DFT results

With PBEsol+DMFT, we obtain for Sr2TiNbO6 (I4/m) a Sommerfeld coefficient of 8.03 mJ/(mol K²).
With r2SCAN+rVV10, we obtain for tetragonal Cs₂PdI₂Cl₄ (I4/mmm) a vib. entropy (50 K) of 92.7 J/(mol K), a vib. entropy (100 K) of 195.3 J/(mol K), a vib. entropy (200 K) of 327.6 J/(mol K), a vib. entropy (298 K) of 412.2 J/(mol K), a vib. entropy (600 K) of 565.2 J/(mol K) and a vib. entropy (1000 K) of 679.5 J/(mol K).
Calculations on beta-Nb2C (P-31m) with r²SCAN yield a C<sub>V</sub> at 50 K of 8.4 J/(mol K), a C<sub>V</sub> at 100 K of 28.2 J/(mol K), a C<sub>V</sub> at 200 K of 48.6 J/(mol K), a C<sub>V</sub> at 298 K of 59.1 J/(mol K), a C<sub>V</sub> at 600 K of 69.9 J/(mol K) and a C<sub>V</sub> at 1000 K of 72.9 J/(mol K). In the lab, Nb2C (phase not stated) shows a heat capacity of 14.48 cal/(mol K) (298 K).
With PBEsol+DMFT, we obtain for MAX-phase Mo<sub>2</sub>GaC ([0001] axis strained uniaxially by -1.6%) a Sommerfeld coefficient of 5.924 mJ/(mol K²).
Calculations on cubic Sr<sub>6</sub>Ge<sub>2</sub>ON (Fm-3m) with r2SCAN+rVV10 yield a formation energy relative to the convex hull of 6 meV per atom, a cohesive energy of 3.93 eV per atom, a total density of states (TDOS) at E<sub>F</sub> of 0.53 per eV per atom, a band-structure Sommerfeld coefficient γ<sub>band</sub> of 12.6 mJ/(mol K²) and a volumetric mass density of 4.47 g/cm^3.
With a learned potential, quasi-harmonic to first order, at constant pressure, on a structure that the potential relaxed and DFT didn't, we obtain for YGaO3 (P63cm) a heat capacity at constant pressure at 300 K by a learned potential of 97.5 J/(mol K).
Calculations on tetragonal Ni<sub>12</sub>Sn<sub>3</sub>As (P4/mmm) with r²SCAN yield a formation energy relative to the convex hull of 22 meV per atom, a cohesive energy of 4.41 eV per atom, a total density of states (TDOS) at E<sub>F</sub> of 0.35 per eV per atom, a band-structure Sommerfeld coefficient γ<sub>band</sub> of 13.0 mJ/(mol K²), a volumetric mass density of 9.66 g/cm^3 and a formation energy E<sub>f</sub> calculated with spin–orbit coupling (SOC) of -0.129 eV per atom.
With PET-OMAD-S (machine-learned potential), we obtain for tetragonal GaAl<sub>2</sub>As<sub>2</sub>Sb (I-4m2) a minimum optical phonon frequency ω<sub>min</sub> at the Γ point (imaginary modes negative) of 66.50 cm^-1, an isotropically averaged linear thermal expansion coefficient (TEC) at 300 K of 3.986 ppm/K, a thermodynamic Grüneisen parameter γ<sub>th</sub> at 300 K of 0.461, an isobaric heat capacity at 300 K of 136.98 J/(mol K) and a S at 298.15 K of 191.94 J/(mol K).
With PBEsol+DMFT, we obtain for a (001) film of Ru2Co3 (about 13 Å thick ({110} on the underlying cubic axes)) a Sommerfeld coefficient of 48.750 mJ/(mol K²).
Calculations on the (110) facet of tetragonal IrCoPtAl (P4mm) (3.9 Å thick film) with PBEsol+DMFT yield a Sommerfeld coefficient of 140.28 mJ/(mol K²).
With r2SCAN+rVV10, we obtain for tetragonal CsNaSe (P4/nmm) a C<sub>V</sub> at 50 K of 39.3 J/(mol K), a C<sub>V</sub> at 100 K of 60.3 J/(mol K), a C<sub>V</sub> at 200 K of 70.5 J/(mol K), a C<sub>V</sub> at 298 K of 72.9 J/(mol K), a C<sub>V</sub> at 600 K of 74.4 J/(mol K) and a C<sub>V</sub> at 1000 K of 74.7 J/(mol K).
With PBEsol+DMFT, we obtain for orthorhombic CoCu<sub>5</sub> (Cmmm) a Sommerfeld coefficient of 57.786 mJ/(mol K²).
Calculations on tetragonal Hf<sub>2</sub>RhCu (P4/mmm) with r²SCAN yield a formation energy relative to the convex hull of 67 meV per atom, a cohesive energy of 6.01 eV per atom, a total density of states (TDOS) at E<sub>F</sub> of 0.98 per eV per atom, a band-structure Sommerfeld coefficient γ<sub>band</sub> of 9.24 mJ/(mol K²), a volumetric mass density of 12.81 g/cm^3 and a formation energy E<sub>f</sub> calculated with spin–orbit coupling (SOC) of -0.500 eV per atom.
Calculations on tetragonal spinel copper(II) chromite (CuCr2O4) with r2SCAN+U yield a vib. entropy (50 K) of 6.3 J/(mol K), a vib. entropy (100 K) of 24.5 J/(mol K), a vib. entropy (200 K) of 70.7 J/(mol K), a vib. entropy (298 K) of 115.5 J/(mol K), a vib. entropy (600 K) of 218.4 J/(mol K) and a vib. entropy (1000 K) of 303.1 J/(mol K). When it is measured, the standard entropy is 130.5 J/(mol K) (tetragonal, 298 K).
Calculations on MgSn(CO3)2 (R-3) (temperature: 300) with self-consistent phonons (a learned potential corrected by r2SCAN, on DFT's structure as the potential relaxed it when warm) yield a vibrational free energy F<sub>vib</sub> at T = 300 K (SCPH, r²SCAN-corrected ML potential) of 71.3 meV per atom, a SCPH vibrational entropy S<sub>vib</sub> at 300 K (r2SCAN-corrected potential) of 187 J/(mol K), a minimum T with no imaginary phonon modes (SCPH + r²SCAN-corrected MLIP) of 0.0 K and a SCPH anharmonicity σ at T = 300 K excluding zero-point fluctuations (interatomic potential corrected to the r2SCAN level) of 0.25.
Calculations on orthorhombic Ag<sub>3</sub>Zn<sub>5</sub> (Cmmm) with r²SCAN yield a formation energy relative to the convex hull of 35 meV per atom, a cohesive energy of 2.01 eV per atom, a total density of states (TDOS) at E<sub>F</sub> of 0.22 per eV per atom, a band-structure Sommerfeld coefficient γ<sub>band</sub> of 4.24 mJ/(mol K²) and a volumetric mass density of 8.89 g/cm^3.
With r²SCAN, we obtain for tetragonal Y<sub>2</sub>CoPt<sub>4</sub>Ge<sub>3</sub> (P-4m2) a formation energy relative to the convex hull of 50 meV per atom, a cohesive energy of 5.60 eV per atom, a total density of states (TDOS) at E<sub>F</sub> of 0.53 per eV per atom, a band-structure Sommerfeld coefficient γ<sub>band</sub> of 12.4 mJ/(mol K²), a volumetric mass density of 11.34 g/cm^3 and a formation energy E<sub>f</sub> calculated with spin–orbit coupling (SOC) of -0.850 eV per atom.
With r²SCAN, we obtain for tetragonal ThRh<sub>2</sub>Si<sub>2</sub> (I4/mmm) a formation energy relative to the convex hull of 0.0 meV per atom, a cohesive energy of 6.37 eV per atom, a total density of states (TDOS) at E<sub>F</sub> of 0.54 per eV per atom, a band-structure Sommerfeld coefficient γ<sub>band</sub> of 6.40 mJ/(mol K²), a volumetric mass density of 9.62 g/cm^3 and a formation energy E<sub>f</sub> calculated with spin–orbit coupling (SOC) of -1.147 eV per atom.
Calculations on rhombohedral LaSc<sub>2</sub>MgAu<sub>4</sub> (R-3m) with r²SCAN yield a formation energy relative to the convex hull of 39 meV per atom, a cohesive energy of 4.22 eV per atom, a total density of states (TDOS) at E<sub>F</sub> of 0.53 per eV per atom, a band-structure Sommerfeld coefficient γ<sub>band</sub> of 10.08 mJ/(mol K²), a volumetric mass density of 10.1 g/cm^3 and a formation energy E<sub>f</sub> calculated with spin–orbit coupling (SOC) of -0.822 eV per atom.
Calculations on GaN (Cmc21) with r²SCAN yield an isotropically averaged linear thermal expansion coefficient (TEC) at 300 K of 3.502 ppm/K, a thermodynamic Grüneisen parameter γ<sub>th</sub> at 300 K of 0.808, an isobaric heat capacity at 300 K of 35.14 J/(mol K) and a S at 298.15 K of 32.08 J/(mol K). Experiment gives GaN (P63mc) a standard entropy of 36.4 J/(mol K) (at 298 K, by low-temperature heat-capacity calorimetry). Experiment gives GaN (hexagonal, P63mc) a linear thermal expansion coefficient of 5.59 10⁻⁶/K (used for in-plane mismatch). Experiment gives GaN (wurtzite, P63mc) a heat capacity of 35.3 J/(mol K) (300 K).
Calculations on orthorhombic Nb<sub>7</sub>C<sub>2</sub> (Pmn2<sub>1</sub>) with PET-MAD, harmonic, at constant volume, on a structure that the potential relaxed and DFT didn't yield a lattice specific heat C<sub>v</sub> at 298 K (harmonic phonons, ML potential) of 192.6 J/(mol K).
Calculations on hexagonal AuAg (P-6m2) with r²SCAN yield a S at 298.15 K of 93.42 J/(mol K).
Calculations on tetragonal Zr<sub>4</sub>TiAg (P4/mmm) with r²SCAN yield a formation energy relative to the convex hull of 50 meV per atom, a cohesive energy of 5.05 eV per atom, a total density of states (TDOS) at E<sub>F</sub> of 1.00 per eV per atom, a band-structure Sommerfeld coefficient γ<sub>band</sub> of 14.16 mJ/(mol K²) and a volumetric mass density of 6.74 g/cm^3.
Calculations on Mo15S19 (P63/m) with r²SCAN yield a formation energy relative to the convex hull of 73 meV per atom, a cohesive energy of 4.88 eV per atom, a total density of states (TDOS) at E<sub>F</sub> of 0.52 per eV per atom, a band-structure Sommerfeld coefficient γ<sub>band</sub> of 42.2 mJ/(mol K²) and a volumetric mass density of 4.81 g/cm^3.